Calculated properties

DFT-HSE06 run on CoCu2Ti4 in R-3m, #166 finished: calculated band gap = 0.00 eV
DFT-HSE06 run on BeZnSi2P4 in Fmm2, #42 finished: calculated band gap = 1.57 eV
HSE03 run on K2CaTa2O7 in I4/mmm finished: calculated band gap = 3.24 eV
DFT-HSE06 run on C10H8N8Pt in C2/c, #15 finished: calculated band gap = 2.87 eV
DFT-HSE06 run on Ba3AgBiO6 in R-3c, #167 finished: calculated band gap = 2.72 eV
B1WC run on Mg3MoP4 in Pmn21, +1% uniaxial strain along [100] finished: calculated band gap = 1.41 eV
PBEsol+DMFT run on WPd2Se6 in C2/m finished: calculated band gap = 0.00 eV
DFT-HSE06 run on PdP2 in C2/c finished: calculated band gap = 1.02 eV; vs experiment: band gap 0.65 eV
GW (G₀W₀@r2SCAN) run on GaAl2N3 in Cmc21 finished: calculated band gap = 5.33 eV; vs experiment: GaAl2N3 (alloy, P63mc): band gap 4.87 eV (film, optical transmittance and reflectance)
r2SCAN+rVV10 run on Ba3Sb2As2 in Fdd2 finished: calculated band gap = 0.74 eV
WC run on Ca4PbBi2O2 in Pmm2, #25 finished: calculated band gap = 0.56 eV
DFT-r2SCAN run on Ba3Sb2O8 in R-3m, #166 finished: calculated band gap = 3.63 eV
DFT-HSE06 run on La2RuGe in P21/m, #11 finished: calculated band gap = 0.00 eV
DFT-HSE06 run on InNbF5 in Imma finished: calculated band gap = 2.31 eV
OFR2 run on CrSi2 in P4/mmm, #123 (remark: not the ground state) finished: calculated band gap = 0.00 eV; vs experiment: CrSi2 (P6222): band gap 0.35 eV
DFT-r2SCAN run on Ta4CN3 in Pm-3m, #221 finished: calculated band gap = 0.00 eV
DFT-HSE06 run on Pt2GeSi in P4/nmm, on the lattice of Ni2GeSi finished: calculated band gap = 0.00 eV
DFT-r2SCAN run on FeZrSbO6 in P312, #149 finished: calculated band gap = 1.74 eV
DFT-HSE06 run on Ca3Cd3CoO8 in R-3m, #166 finished: calculated band gap = 2.63 eV
DFT-r2SCAN run on YCu2F8 in I422, #97 finished: calculated band gap = 0.00 eV
PBEsol+DMFT run on Fe2S3 in R-3, #148 finished: calculated band gap = 0.00 eV
HSEsol run on BaSnS3 in C2/m, #12 finished: calculated band gap = 1.50 eV
DFT-r2SCAN run on La8CoNiRu2 in P2/m, #10 finished: calculated band gap = 0.00 eV
DFT-HSE06 run on NaRa2PuO6 in Fm-3m, #225 finished: calculated band gap = 3.44 eV
DFT-r2SCAN run on Sr4YMg5 in P4/mmm, #123 finished: calculated band gap = 0.00 eV
DFT-r2SCAN run on K2SrSnTe4 in I-42m, #121, uniaxial strain ε = +0.75% along [100] finished: calculated band gap = 1.30 eV
DFT-r2SCAN run on Ca3Ni2Zn2Sb4 in P-3m1 finished: calculated band gap = 0.00 eV
DD-r2SCANH run on Rb6Au2IBr3 in C2, #5, constrained to the Cs6Au2IBr3 lattice finished: calculated band gap = 5.19 eV
DFT-HSE06 run on TaMo in P4/nmm, (100) surface, 4.8 Å film finished: calculated band gap = 0.00 eV
DFT-HSE06 run on MgCd4S5 in R3m, #160, (11-20) plane strained biaxially by -2.4% finished: calculated band gap = 2.34 eV
OFR2 run on CrMoP2 in P-6m2, #187, ordered, space group P-6m2, 6% unlike pairs finished: calculated band gap = 0.00 eV
r2SCAN+SOC run on Ti2As2TeSe in Imm2, #44 finished: calculated band gap = 0.00 eV